## C7H8Cl2O4 (C2, no. 5), at 8 GPa
r2SCAN+D3(BJ) results
volume: 8.5 Å³ per atom
measured: C7H8Cl2O4 (C2) at ambient pressure: volume = 11.42 Å³/atom (100 K, diffraction)

## CoGa2O6 (Pnnm, no. 58), spins alternating (001) planes
optB88-vdW results
remark: doubtful: it includes the strain energy of another functional's geometry
energy relative to the ferromagnetic start: 84.98 meV per Co atom

## Nb2Pd9In (P4/mmm, no. 123), Cd_Pd (site 4 of 4), 1 in 18
PET-OMat-S (machine-learned potential) results
substitution energy: 1.21 eV

## Sr3SbP (P2_1/c, no. 14)
r2SCAN+rVV10 results
mean Bader basin volume (Sr): 22.4 Å³
mean Bader basin volume (Sb): 57.7 Å³
mean Bader basin volume (P): 45.1 Å³